Simulation summary

[r2SCAN+U] MoTiSr3O7 in Imm2: modulus of hydrostatic compression = 154 GPa
[r²SCAN] La4SrN5 in Immm: modulus of hydrostatic compression = 102 GPa
[r²SCAN] bismuth trioxide in Pbcn: modulus of hydrostatic compression = 23.8 GPa; vs measured: Bi2O3 (alpha, monoclinic, P21/c): bulk modulus 85.4 GPa (powder, 300 K, high-pressure synchrotron XRD)
[r2SCAN+rVV10] Ta3Te2S4 in P3m1: modulus of hydrostatic compression = 34.4 GPa
[r²SCAN] Cu3Se2 in R32: modulus of hydrostatic compression = 71.9 GPa
[r²SCAN] GaIrCrTi in F-43m: modulus of hydrostatic compression = 161 GPa
[r2SCAN+rVV10] SrSeS2 in C2/c: modulus of hydrostatic compression = 20.1 GPa
[r²SCAN] Zr2MgC in P63/mmc: modulus of hydrostatic compression = 90.5 GPa
[r²SCAN] SrTi4P6O24 in R-3: modulus of hydrostatic compression = 63.2 GPa
[r²SCAN] Ti5B2Sb in I4/mcm: modulus of hydrostatic compression = 139 GPa
[r²SCAN] V2W in P-3m1: modulus of hydrostatic compression = 219 GPa
[r²SCAN] Y5Ga2As in I4/mcm: modulus of hydrostatic compression = 60.0 GPa
[r²SCAN] HfNi2Si in P63/mmc: modulus of hydrostatic compression = 195 GPa
[r²SCAN] cadmium titanium oxide in Pmc21: modulus of hydrostatic compression = 175 GPa; vs measured: CdTiO3 (perovskite, Pnma): bulk modulus 212 GPa (isotropic aggregate)
[r²SCAN] Bi5Ba5O13 in C2: modulus of hydrostatic compression = 48.0 GPa
[r2SCAN+rVV10] HfTi2S6 in P-31m: modulus of hydrostatic compression = 31.9 GPa